formula, source, cell volume [Å³]
"BiFeO3 (trigonal, R3c, hexagonal axes, 30 atoms per cell)", experimental, 375
"KNdS2 (R-3m, hexagonal axes, 12 atoms per cell, 301 K, diffraction)", experimental, 328.6
"KP2Rh2 (I4/mmm, Z = 2, diffraction)", experimental, 195.9
"La2CrO6 (C2/c, Z = 4, diffraction)", experimental, 513.4
"Th2Se5 (Pbcn, 28 atoms per cell, diffraction)", experimental, 673.8
"HgBa2Ca3Cu4O10 (P4/mmm, Z = 1)", experimental, 283
"CuB2S4O16 (P-1, 23 atoms per cell, diffraction)", experimental, 283.6
"La2CuS4 (P21/c, 28 atoms per cell, diffraction)", experimental, 613.1